Computed values

Q: What does r²SCAN+U give for CuPdF4 (P21/c)?
A: The other spins edge below the valence band top is 0.03 eV and the other spins edge above the conduction band bottom is 0.47 eV.

Q: What does r²SCAN+rVV10 give for BaRhAuBi2 (P21/m, no. 11)?
A: The states at the Fermi level per eV per atom of its element (Ba 5d) is 0.28, the states at the Fermi level per eV per atom of its element (Rh 4d) is 0.63, the states at the Fermi level per eV per atom of its element (Au 5d) is 0.081, the states at the Fermi level per eV per atom of its element (Bi 6s) is 0.043 and the states at the Fermi level per eV per atom of its element (Bi 6p) is 0.42.

Task: estimate the r²SCAN+rVV10 result for a random alloy of In0.892Ga0.108P (F-43m).
Answer: mixing energy 7.7 meV/atom, interaction parameter 0.159 eV per shared site, density 4.71 g/cm³ and volume above Vegard's law -0.1 %

Q: What does r²SCAN+U give for Cr2(SO4)3 (R-3, no. 148) (remark: without LO-TO splitting)?
A: The highest zone-center phonon frequency is 1264 cm⁻¹.

Q: What does r²SCAN+rVV10 give for La5Te5S (C2/m, no. 12)?
A: The nearest neighbours (La–S) is 2.99 Å and the nearest neighbours (La–Te) is 3.14 Å.

Q: What does r²SCAN + spin-orbit coupling give for p-type carriers in CaSn4Te5 (Immm, no. 71) (remark: The undoped crystal's own electrons and holes change the coefficient by 10 μV/K or more up to 10¹⁸ per cm³ at 600 K and up to 10¹⁹ at 900 K, and the second set's often at heavier doping and lower temperature too. Those values hang on the gap, and on giving electrons and holes the same relaxation time. r2SCAN usually makes a gap too narrow. HSE06 gives these bands a gap of 0.40 eV)?
A: The highest power factor over relaxation time (with a coefficient of at least 100 microvolt per K, 300 K) is 2.3 ×10¹⁰ W/(m K² s).

Task: estimate the DFT-r2SCAN result for ordered Ba0.5Sr0.5NpO3 (Cmmm, no. 65).
Answer: distance to the next valence band of its spin 0.07 eV

Task: estimate the r²SCAN with HSE06 band edges result for a P-on-Si substitution (P_Si) in Ca4Al2Si2O11 (C2, no. 5).
Answer: transition level above valence band (+1/-1) 4.83 eV, transition level below conduction band (+1/-1) 1.74 eV, transition level above valence band (-1/-3) 5.21 eV and transition level below conduction band (-1/-3) 1.36 eV

Q: What does DFT-PBEsol give for TiMo2 (P4/nmm)?
A: The resistivity at 300 K is 32 μΩ cm.

Task: estimate the DFT-r2SCAN result for CeOsGeH2 (Cmcm, no. 63).
Answer: formation energy -0.5 eV per atom

Q: What does DFT-r2SCAN give for Mg6Sn2Ge (P-3m1, no. 164)?
A: The electronic permittivity is 14.8, the ionic permittivity is 7.08, the refractive index is 3.85, the birefringence is 0.012, the reflectance below the gap is 0.345 and the electronic polarisability is 42.9 Å³ per formula unit.

Task: estimate the r²SCAN+rVV10 result for CdInSnCl5 (C2/c, no. 15).
Answer: field gradient Vzz (Cd) -4.99 ×10²¹ V/m², field gradient's asymmetry (Cd) 0.15, field gradient Vzz (In) 6.40 ×10²¹ V/m², field gradient's asymmetry (In) 0.38, quadrupole coupling size (In) 119 MHz and highest NQR line (In) 19.7 MHz

Q: What does DFT-r2SCAN give for TiS2 (P42/mnm) (at 6 GPa)?
A: The lattice constant a is 5.749 Å, the lattice constant c is 3.361 Å, the density is 3.348 g/cm³, the mean distance to the nearest neighbour is 2.340 Å, the shortest distance from S to its first shell of neighbours is 2.340 Å and the longest distance from S to its first shell of neighbours is 2.437 Å.
In the lab, TiS2 (P-3m1) at ambient pressure shows a density of 3.22 g/cm³ (293 K).

Task: estimate the optB88-vdW result for La3Fe6Si2Ge (C2/m, no. 12).
Answer: calculated band gap 0.0 eV

Q: What does DFT-HSE06 give for YNbGe (P4/nmm, no. 129)?
A: The lowest optical phonon at the zone centre (negative if imaginary) is 112.0 cm⁻¹.

Q: What does a Pourbaix diagram (r²SCAN, with tabulated energies of ions and oxides) give for CaNi2Ge2 (I4/mmm, no. 139) (pH: 7)?
A: The driving force to decompose in water at pH 7 and 1.23 V is 4.16 eV per atom, the share of its atoms other than O and H that dissolve or leave as gas at pH 7 and 1.23 V is 100 % and the volume of the solids with oxygen that it turns into at pH 7 and 1.23 V, over its own is 0.0.

Q: What does DFT-r2SCAN give for sinoite (Si2ON2)?
A: The band edge's slope at 300 K (conduction edge at a fixed lattice) is -0.31 meV/K, the band edge's zero point shift (conduction edge at a fixed lattice) is -234 meV and the band edge's shift at 300 K (conduction edge at a fixed lattice) is -282 meV.

Q: What does HISS give for PdCo8 (I4/mmm)?
A: The calculated band gap is 0.0 eV.

Q: What does DFT-r2SCAN give for Rb3(CO3)F (R-3c, no. 167)?
A: The elastic constant (C11) is 47.5 GPa, the elastic constant (C12) is 20.1 GPa, the elastic constant (C13) is 22.3 GPa, the elastic constant (C33) is 39.4 GPa, the elastic constant (C44) is 11.6 GPa and the elastic constant (C14) is 0.6 GPa.

Task: estimate the DFT-HSE06 result for Th2SbON (I-4m2, no. 119).
Answer: calculated band gap 1.0 eV

Task: estimate the DFT-r2SCAN result for CuCoNiSn2 (P3m1, no. 156).
Answer: volume 16 Å³ per atom

Task: estimate the DFT-r2SCAN result for the (10-11) surface of GeVO2 (R-3m) (ending in O over V).
Answer: work function 5.0 eV

Q: What does DFT-r2SCAN give for the (100) surface of BaCaCuO3 (C2/m) (ending in BaCaO2 over Cu2O2, from the bulk band edges)?
A: The surface ionization energy is 2.5 eV.

Task: estimate the DFT-r2SCAN result for SrPt2Al2 (I4/mmm, no. 139).
Answer: bulk modulus 97 GPa

Task: estimate the DFT-HSE06 result for Ba3InSe4Cl (I4/mcm, no. 140).
Answer: electronic permittivity 5.12, refractive index 2.26, birefringence 0.101, reflectance below the gap 0.150 and electronic polarisability 38.0 Å³ per formula unit

Q: What does DFT-r2SCAN give for Na6(SO4)2ClF (Fm-3m)?
A: The rms displacement along one axis at 0 K (Na) is 0.066 Å, the rms displacement along one axis at 0 K (S) is 0.043 Å, the rms displacement along one axis at 0 K (Cl) is 0.061 Å, the rms displacement along one axis at 0 K (O) is 0.067 Å and the rms displacement along one axis at 0 K (F) is 0.059 Å.

Task: estimate the DFT-r2SCAN result for Ti3Si4 (Cmcm, no. 63).
Answer: interband ε2 (0.5 eV) 67, interband ε2 (0.75 eV) 48, interband ε2 (1 eV) 35, interband ε2 (1.25 eV) 29, interband ε2 (1.5 eV) 26 and interband ε2 (2 eV) 22

Q: What does DFT-HSE06 give for SbTe (I4/mmm, no. 139)?
A: The lowest optical phonon at the zone centre (negative if imaginary) is 57.23 cm⁻¹.

Q: What does DFT-r2SCAN give for EuYTl2 (P4/mmm)?
A: The resistivity times mean free path along worst axis is 21.3 ×10⁻¹⁶ Ω m² and the spin polarisation of current is -21 %.

Q: What does DFT-HSE06 give for SrLaAuSe3 (Cmcm, no. 63)?
A: The calculated band gap is 2.1 eV.

Task: estimate the DFT-r2SCAN result for Mg2Ag5Zn (Pbam, no. 55).
Answer: wavelength (dip in reflectance) 530 nm and reflectance (dip in reflectance) 68 %

Q: What does DFT-r2SCAN give for Pd3Pt3In2 (Pmmm, no. 47)?
A: The resistivity times mean free path along worst axis is 12.5 ×10⁻¹⁶ Ω m².